ScNiRu [Imma] | r2SCAN | average volume per atom: 15 Å3/atom
2H-SnS2 [P-3m1], sheet, 1 layer | LDA | cleavage energy: 0.2 J/m^2
Hf2ZrTiS8 [P2/m], ultrathin sheet, 3 layers thick | r2SCAN+D3(BJ) | cleavage energy: 0.4 J/m^2
jacutingaite-type HgPd2Se3 | r2SCAN+rVV10 | density: 8.71 g cm⁻³ | signed distance to the hull of all other phases (positive above): -27 meV per atom | atomisation energy per atom: 3.33 eV atom⁻¹ | density of states at the Fermi level: 0.14 per eV per atom
rutile ruthenia | PBEsol | phonon contribution to the basal-plane electrical resistivity at 300 K: 39.17 μΩ-cm | ρc (phonon-limited, 300 K): 40.55 μΩ-cm | electron-phonon mass enhancement parameter λ: 0.929 | conduction-electron mean free path at 300 K: 4.366 nm [lab value: resistivity = 35 μΩ cm (rutile, 300 K), resistivity = 36 μΩ cm (along c, 295 K, AC four-probe)]
SrCaN [R3m] | PBEsol | line resistivity at 8 nm linewidth and 300 K (square cross-section): 28.9 μΩ-cm | ρph(300 K) × density: 31.6 μΩ cm g/cm³
KCr3V2S8 [C2/m] | r2SCAN | formation energy from the elements: -1.2 eV atom⁻¹
In5PAs4 [R3m] | PBE+D3(BJ) (remark: doubtful) | modulus of rigidity (Hill average): 23.85 GPa | Hill Young's modulus EH: 62.92 GPa | elastic constant C11: 93.89 GPa | elastic constant C12: 46.33 GPa | elastic constant C13: 33.78 GPa | elastic constant C33: 105.6 GPa
Ge3C8F6 [R3] | r2SCAN+rVV10 | formation energy from the elements: -1.1 eV atom⁻¹
MgZrF6 [R-3] | r2SCAN | static dielectric constant: 6
Ca3PbH4 [P4/mmm] | r2SCAN | density: 4.00 g cm⁻³ | atomisation energy per atom: 2.98 eV atom⁻¹ | density of states at the Fermi level: 0.07 per eV per atom
MgTiW3N6 [P6322] | r2SCAN | bulk modulus K: 283 GPa
KNpO4 [P4/nmm] | r2SCAN | calculated direct band gap: 1.09 eV
Cd2PI [P-4m2] | r2SCAN+rVV10 | bulk modulus K: 40 GPa
β-Zn2P2O7 [C2/m] | r2SCAN | average volume per atom: 11 Å3/atom [lab value: Zn2P2O7 (C2/c): volume = 10.96 Å³/atom (diffraction)]
Y5CAs3 [P63/mcm] | r2SCAN | net magnetization: 0.0 μB/atom
YTh2S4 [P4/mmm] | r2SCAN | density: 6.38 g cm⁻³ | atomisation energy per atom: 6.14 eV atom⁻¹ | density of states at the Fermi level: 0.35 per eV per atom
TaTe2Br6 [P-1] | r2SCAN+rVV10 | net magnetization: 0.0 μB/atom
Na2In2S3 [C2/m] | PBE0@PBE | calculated smallest valence-to-conduction band gap at the same k-point: 2.777 eV
beta-indium(II) selenide | LDA | average volume per atom: 28 Å3/atom
RaBa2Ac2Sb2Se2S [R3m] | r2SCAN+rVV10 | density: 6.18 g cm⁻³ | atomisation energy per atom: 4.75 eV atom⁻¹
HfZrSi2O8 [I-4m2], neutral V_Si defect (site 2 of 2), 36-atom host supercell | PBEsol | total magnetic moment per cell: 4 Bohr magnetons | largest on-site spin moment: 0.711 Bohr magnetons
LiAgCrF6 [C2], start: HSE06 | G₀W₀@HSE06 | Eg (G0W0/HSE06): 2.18 eV | smallest same-spin direct gap from G0W0 on top of HSE06: 2.20 eV | valence band edge spin splitting (HSE06+G0W0): 1.83 eV
K3BaSbTe [P-6m2] | r2SCAN+rVV10 | bulk modulus (K): 22 GPa | modulus of rigidity: 11 GPa | Young's modulus: 29 GPa
HfRuPtSi2 [I-4m2] | PBEsol | frequency of the lowest Γ-point optical mode (negative values denote imaginary frequencies): 82.54 1/cm | phonon contribution to the basal-plane electrical resistivity at 300 K: 29.62 μΩ-cm | ρc (phonon-limited, 300 K): 14.47 μΩ-cm | electron-phonon mass enhancement parameter λ: 0.461 | conduction-electron mean free path at 300 K: 6.425 nm
LiCo3O5 [P-1] | r2SCAN+U | formation energy from the elements: -1.4 eV atom⁻¹
LiBrO3 [P63] | r2SCAN | net magnetization: 0.0 μB/atom
B1 titanium(IV) carbide | r2SCAN | near-Fermi-level density of states (DOS, window half-width ≈ 0.4 eV): 0.140 states/eV per atom | direction-averaged Drude plasma frequency: 3.809 eV | bulk resistivity × MFP, directional mean: 23.39 10⁻¹⁶ Ω m²
Cs2LiGaF6 [P-3m1] | r2SCAN | high-frequency relative permittivity: 2.18 | lowest zone-center optical phonon frequency: 47 1/cm | highest zone-centre vibrational frequency including the LO shift: 574 1/cm
NbBrCl3 [C2/m] | r2SCAN+rVV10 | average volume per atom: 26 Å3/atom
TiNbO4(OH) [Pnma] | HSE06 | calculated direct band gap: 4.81 eV
TiCuSn [P63mc] | r2SCAN | modulus of rigidity: 56.4 GPa | Young's modulus: 144 GPa